LaIrAuSn2 [P21/m]; r²SCAN; DOS(E$_{F}$) 0.49 per eV per atom
CuTi2(PO4)3 [R-3c], Cu 2p core level, reference: copper, in space group 225; r²SCAN; E$_{B}$ measured from E$_{VBM}$ 931.55 eV; core-electron binding energy shift (ΔCEBE) -1.15 eV; initial-state contribution to the binding energy shift -3.28 eV; final-state relaxation component of ΔBE 2.13 eV
Ti$_{3}$NiZnMgO$_{9}$ [P3]; r2SCAN+U; F$_{vib}$ including zero-point energy at 50 K 71 meV atom⁻¹; F$_{vib}$ including zero-point energy at 100 K 70 meV atom⁻¹; F$_{vib}$ including zero-point energy at 200 K 64 meV atom⁻¹; F$_{vib}$ including zero-point energy at 298 K 50 meV atom⁻¹; F$_{vib}$ including zero-point energy at 600 K -26 meV atom⁻¹; F$_{vib}$ including zero-point energy at 1000 K -183 meV atom⁻¹
Ni2Pd3 [I4/mmm]; r²SCAN; bulk modulus 188 GPa
Al$_{2}$GaN$_{3}$ [Imm2]; M11; calculated energy gap 9.66 eV [experiment: Al2GaN3 (alloy, P63mc): band gap = 4.87 eV (film, optical transmittance and reflectance)]
KLiZnTe2 [I-4m2]; PET-OMAD-S (machine-learned potential); bulk modulus 23 GPa
MoTiGe$_{4}$ [F222]; HSE; E$_{form}$ -0.26 eV atom⁻¹
α-Nb$_{3}$Br$_{8}$; r2SCAN+rVV10; stiffness matrix element C$_{11}$ 105 GPa; stiffness matrix element C$_{12}$ 28.2 GPa; stiffness matrix element C$_{13}$ 9.9 GPa; stiffness matrix element C$_{33}$ 33.9 GPa; stiffness matrix element C$_{44}$ 7.6 GPa; stiffness matrix element C$_{14}$ -1.6 GPa
HfWNbC$_{3}$ [P3m1]; HSE; single-crystal elastic constant C33 332.7 GPa; single-crystal elastic constant C44 71.62 GPa; isotropic Poisson ratio (VRH) 0.354; speed of sound (longitudinal, polycrystalline) 5.708 km/s; isotropic aggregate V$_{S}$ 2.716 km/s; Debye characteristic temperature from elastic data 377.1 K
PbCsCO$_{3}$F [P$\bar{6}$m2], (0001) plane strained biaxially by +0.5%; r²SCAN; wavenumber of the lowest-lying optical phonon at the Brillouin zone centre (negative if imaginary) -89.38 cm^-1
InCd$_{2}$SbS$_{2}$ [Imm2]; HSE; calculated energy gap 0.86 eV
Cr$_{3}$P$_{4}$O$_{14}$ [P$\bar{1}$]; r2SCAN+U shifted to the HSE06 gap; direct absorption onset at α = 1 μm⁻¹ 3.70 eV; calculated absorption onset relative to the band gap 1.06 eV; direct absorption onset at α = 10 μm⁻¹ 6.08 eV; direct-transition absorption coefficient α(589 nm) 0.00 per μm; ideal PCE at 0.5 μm absorber thickness (direct transitions only) 0.6 %
Ni$_{3}$Co$_{7}$ [C2/m]; GGA-PBEsol; E$_{form}$ 0.00 eV atom⁻¹
ZrS$_{2}$ [Fm$\bar{3}$m]; r²SCAN; median optical excitation energy 3.545 eV
CdHgS$_{2}$ [I$\bar{4}$2d]; r2SCAN+rVV10; stiffness matrix element C$_{11}$ 72.4 GPa; stiffness matrix element C$_{12}$ 57.2 GPa; stiffness matrix element C$_{13}$ 57.5 GPa; stiffness matrix element C$_{33}$ 73.1 GPa; stiffness matrix element C$_{44}$ 22.6 GPa; stiffness matrix element C$_{66}$ 22.2 GPa
GeSe2S [P21/c], (100) surface; r²SCAN; surface formation energy 0.04 J/m²
LaNb2Os2 [I4/mmm]; r²SCAN; unscreened Drude plasma energy 3.90 eV; minimum unscreened plasma energy over polarizations 3.55 eV; lowest plasmon energy ħω_pl 13.30 eV; solar-weighted absorptance of an optically thick sample 45 %; visible light transmittance of a 10 nm film 22 %; width of the photon-energy range with hyperbolic dispersion 0.00 eV
V$_{2}$SiC [P6$_{3}$/mmc]; r2SCAN with the coupling to phonons; γ (r2SCAN) 5.70 mJ/(mol K²)
danburite (CaSi$_{2}$B$_{2}$O$_{8}$), 600 K; r²SCAN; phonon frequency below which 50% of the heat is carried 80 cm^-1; phonon frequency below which 90% of the heat is carried 383 cm^-1
CaSr$_{2}$BaSb$_{2}$O [I4mm], electrons in the conduction band; HSE06 with spin–orbit coupling; 300 K Seebeck coefficient when doped to 1e+18 carriers per cubic centimeter -342 μV/K; 300 K Seebeck coefficient when doped to 1e+19 carriers per cubic centimeter -160 μV/K; 300 K Seebeck coefficient when doped to 1e+20 carriers per cubic centimeter -48 μV/K
InBa$_{3}$O [Pm$\bar{3}$m], +3% equibiaxial strain in (001), other strain components zero; r²SCAN; calculated energy gap 0.00 eV
BiBa$_{3}$Te [P2$_{1}$/m]; r2SCAN+rVV10; stiffness matrix element C$_{44}$ 4.1 GPa; stiffness matrix element C$_{55}$ 7.8 GPa; stiffness matrix element C$_{66}$ 23.6 GPa; stiffness matrix element C$_{15}$ 1.8 GPa; stiffness matrix element C$_{25}$ -1.0 GPa; stiffness matrix element C$_{35}$ 1.9 GPa
Cu$_{4}$Hf$_{3}$Ge$_{2}$ [P$\bar{6}$2m]; r²SCAN; ħω_max 33 meV
Ag$_{5}$IrMg$_{6}$ [Immm]; r²SCAN; DOS(E$_{F}$) 0.31 per eV per atom